Laboratory data

NaNO3 (nitratine, calcite type, R-3c, hexagonal axes, 30 atoms per cell) by measurement -> unit cell volume 372.7 Å³, or 12.42 Å³ per atom
YbOCl (P4/nmm, Z = 2, powder, Guinier XRD) by measurement -> unit cell volume 97.24 Å³, or 16.21 Å³ per atom
Tl2Mn2O7 (Fd-3m, 88 atoms per cell) by measurement -> unit cell volume 967.6 Å³, or 11.00 Å³ per atom
Fe (bcc, Im-3m, 2 atoms per cell) by measurement -> unit cell volume 23.54 Å³, or 11.77 Å³ per atom
H2C2N (Pna21, 40 atoms per cell, 280 K, diffraction) by measurement -> unit cell volume 424.5 Å³, or 10.61 Å³ per atom
HgTe (zincblende (B3), F-43m, Z = 4) by measurement -> unit cell volume 262.1 Å³, or 32.77 Å³ per atom
Sc(MnSn)6 (P6/mmm, Z = 1, powder X-ray diffraction) by measurement -> unit cell volume 231.8 Å³, or 17.83 Å³ per atom
CrN (carlsbergite, Fm-3m, Z = 4) by measurement -> unit cell volume 71.99 Å³, or 9.00 Å³ per atom